Calculated properties

Task: estimate the vdW-DF-C09 result for hcp Re in P63/mmc (+1.5% biaxial strain in the (10-10) plane).
Answer: frequency of the lowest Γ-point optical mode (negative values denote imaginary frequencies) 82.04 1/cm

Task: estimate the GGA-PBE result for Lu$_3$Mg$_3$RhPd$_2$ in P$\bar{6}$2m.
Answer: magnetization M 0.00 μB per atom

Q: What does vdW-DF-cx give for TiNbB in P3m1 (fixed TiNbC cell)?
A: The N(E) within ~0.2 eV of E$_F$ is 0.709 states/eV per atom and the mean Fermi speed is 2.761 10⁵ m/s.

Q: What does r2SCAN+rVV10 give for CsRbAuF in Cmcm?
A: The elastic shear modulus is 7.6 GPa and the elastic modulus is 20 GPa.

Q: What does r2SCAN+rVV10 give for Na$_4$Cu$_3$Cr$_6$Se$_{12}$ in P2/m?
A: The cell volume per atom is 19.1 Å³/atom.

Q: What does r²SCAN give for LuHfN2 in R-3m?
A: The cell volume per atom is 12.3 Å³/atom.

Q: What does PBEsol against the same mixture give for Li$_2$Fe$_4$S$_7$ in P1 (compare: mixture)?
A: The energy above the competing phase assemblage at the GGA-PBEsol level is 215 meV per atom.

Task: estimate the r2SCAN+D4 result for TiH2(BH4) in Pban.
Answer: cell volume per atom 6.2 Å³/atom

Q: What does r2SCAN+rVV10 give for HgAu$_2$S$_2$ in P2$_1$2$_1$2$_1$?
A: The density is 9.60 g cm⁻³, the energy above the lowest-energy combination of other phases is -7 meV per atom and the cohesive energy E$_c$ is 3.04 eV atom⁻¹.

Task: estimate the r2SCAN, for the best-conducting or the mean polarisation result for SrSb$_2$SeF in I4/mmm.
Answer: lowest plasmon energy (best-conducting or mean polarization) 4.08 eV

Task: estimate the HSE06@PBE result for zinc(II) oxide in F$\bar{4}$3m (at 4 GPa).
Answer: calculated bandgap 2.51 eV
When ZnO (zinc blende, F-43m) at ambient pressure is measured, the band gap is 3.27 eV.

Q: What does GGA-PBE give for B2 CoGa (fixed CoAl cell)?
A: The N(E) within ~0.2 eV of E$_F$ is 0.589 states/eV per atom, the mean Fermi speed is 2.833 10⁵ m/s, the spin polarization near the Fermi level is 27.04 % and the maximum spin magnetic moment on a single atom is 0.111 Bohr magnetons.

Q: What does isotropic Eliashberg theory in PBEsol give for ScBe$_2$P$_2$ in P$\bar{3}$m1?
A: The T$_c$ (isotropic Migdal–Eliashberg) is 0.0 K.

Task: estimate the r2SCAN+rVV10 result for InSnGeTe in R$\bar{3}$m.
Answer: cell volume per atom 32.0 Å³/atom

Task: estimate the a learned potential, quasi-harmonic to first order, on a structure that the potential relaxed and DFT didn't result for La$_4$Ir$_3$ in I$\bar{4}$3d.
Answer: thermal expansion coefficient along the c axis at room temperature from a machine-learned potential 9.7 ×10⁻⁶ K⁻¹

Task: estimate the r²SCAN result for lead metagermanate in R$\bar{3}$.
Answer: cell volume per atom 20.4 Å³/atom
As measured, it has a volume of 17.08 Å³/atom (293 K, diffraction).